Simulation summary

Crystal & Space group & Theory & Result & experimental value \\
\hline
ScCu3Se3 & R-3 & HSE06 & calculated minimum vertical gap between the valence and conduction bands 1.83 eV; calculated SOC-corrected band gap 1.60 eV & - \\
V2F5 & C2/c & HSE06 & calculated minimum vertical gap between the valence and conduction bands 1.67 eV & - \\
ReTe2 & P-1 & HSE06 & calculated minimum vertical gap between the valence and conduction bands 1.26 eV & - \\
Na2BaCaBr6 & R3 & r2SCAN+rVV10 & calculated minimum vertical gap between the valence and conduction bands 5.13 eV & - \\
Cu2CdGeTe2S2 & C2 & HSE06 & calculated minimum vertical gap between the valence and conduction bands 1.09 eV; calculated SOC-corrected band gap 1.01 eV & - \\
AlGa5Cs4 & C2 & HSE06 & calculated minimum vertical gap between the valence and conduction bands 0.82 eV; calculated SOC-corrected band gap 0.56 eV & - \\
Cs2ReBr4Cl2 & C2/m & HSE06 & calculated minimum vertical gap between the valence and conduction bands 2.92 eV & - \\
Na2SrMnBr6 & R3 & HSE06 & calculated minimum vertical gap between the valence and conduction bands 5.07 eV & - \\
BiLu3O3 & C2/m & GW (G0W0@HSE06) & calculated minimum vertical gap between the valence and conduction bands 1.25 eV; Z factor at the valence band edge 0.79; quasiparticle renormalization factor Z at the CBM 0.78; calculated SOC-corrected band gap 0.83 eV; calculated spin-orbit-corrected direct band-gap energy 1.18 eV & - \\
WBa2N3 & P-1 & HSE06 & calculated minimum vertical gap between the valence and conduction bands 1.32 eV; calculated SOC-corrected band gap 1.29 eV; calculated spin-orbit-corrected direct band-gap energy 1.33 eV & - \\
BaTl2Te2 & R-3m & HSE06+D3 & calculated minimum vertical gap between the valence and conduction bands 1.47 eV; calculated SOC-corrected band gap 0.71 eV; density ρ 7.21 g/cm3; decomposition energy ΔEd (compound minus competing phases) 64 meV atom⁻¹ & - \\
Ca3La2N4 & C2/m & HSE06 & calculated minimum vertical gap between the valence and conduction bands 0.52 eV; calculated SOC-corrected band gap 0.39 eV; calculated spin-orbit-corrected direct band-gap energy 0.54 eV & - \\
manganese titanate & Cmcm & r2SCAN+U & calculated minimum vertical gap between the valence and conduction bands 2.21 eV & - \\
PtCuLa4Ra2O10 & Cmmm & r2SCAN & calculated minimum vertical gap between the valence and conduction bands 1.55 eV; calculated SOC-corrected band gap 1.38 eV & - \\
Fr2OHBr & P21/m & HSE06 & calculated minimum vertical gap between the valence and conduction bands 4.60 eV; calculated SOC-corrected band gap 4.24 eV; calculated spin-orbit-corrected direct band-gap energy 4.43 eV & - \\
nickel oxide & P63/mmc & HSE06 & calculated minimum vertical gap between the valence and conduction bands 4.51 eV & NiO (R-3m): band gap = 4.0 eV (powder, O K-edge x-ray emission and absorption) \\
Mn4Li3KF12 & Im-3 & r2SCAN+U & calculated minimum vertical gap between the valence and conduction bands 4.39 eV & - \\
ThGeS4 & I41/amd & HSE06 & calculated minimum vertical gap between the valence and conduction bands 2.08 eV; calculated SOC-corrected band gap 1.89 eV; calculated spin-orbit-corrected direct band-gap energy 2.02 eV & - \\
WSc3O7 & C2221 & r2SCAN & calculated minimum vertical gap between the valence and conduction bands 0.57 eV & - \\
LiLa2SbO6 & P21/c & HSE06 & calculated minimum vertical gap between the valence and conduction bands 6.29 eV; calculated SOC-corrected band gap 6.00 eV & - \\
Ta2PaB3O12 & C2/c & HSE06 & calculated minimum vertical gap between the valence and conduction bands 4.13 eV & - \\
Na4Ru(NO2)6·H2O & C2/c & HSE06 & calculated minimum vertical gap between the valence and conduction bands 3.92 eV; calculated SOC-corrected band gap 3.89 eV & - \\
aravaipaite (Pb3AlF9·H2O) & P-1 & HSE06 & calculated minimum vertical gap between the valence and conduction bands 6.28 eV; calculated SOC-corrected band gap 5.74 eV; calculated spin-orbit-corrected direct band-gap energy 5.75 eV & - \\
Ba4Sb2Te & Pnma & HSE06 & calculated minimum vertical gap between the valence and conduction bands 1.48 eV; calculated SOC-corrected band gap 1.45 eV & - \\